DFT results

Calculations on VBrF2 (C2/m, no. 12) with r2SCAN+U+rVV10 yield a volume of 18.0 Å³ per atom. Calculations on BaSrCuS3 (Cmcm) with r2SCAN+rVV10 yield a volume of 25.1 Å³ per atom. Measurements on SrTa2O6 (Pnma) find a volume of 13.12 Å³/atom (diffraction). Calculations on SrTa2O6 (C2/m, no. 12) with r2SCAN meta-GGA yield a volume of 14.7 Å³ per atom. With r2SCAN meta-GGA, we obtain for HgZn4S5 (I-4, no. 82) a volume of 20.7 Å³ per atom. Calculations on FeSi-type ZrSb with DFT (PBEsol) yield a volume of 22.1 Å³ per atom. Calculations on Sc6Sb2As3Te (C2/m, no. 12) with r2SCAN meta-GGA yield a volume of 22.9 Å³ per atom. Calculations on CuCr4VSe8 (F-43m, no. 216) with r2SCAN meta-GGA yield a volume of 20.7 Å³ per atom. With r2SCAN meta-GGA, we obtain for ZrCoPt2 (I4/mmm, no. 139) a volume of 15.6 Å³ per atom. With HSE06 hybrid DFT, we obtain for Hf3Rh6Zn2Ga (Immm, no. 71) (under 10 GPa) a volume of 14.5 Å³ per atom. Calculations on Pb3HgZnS5 (R3m, no. 160) with SevenNet-0 (machine-learned potential) yield a volume of 29.8 Å³ per atom. With DFT (PBEsol), we obtain for AlTaNbW5 (Pm, no. 6) a volume of 16.0 Å³ per atom. Calculations on Al2NP (Pmn21) (+1% biaxial strain in the (001) plane) with r2SCAN meta-GGA yield a volume of 14.8 Å³ per atom.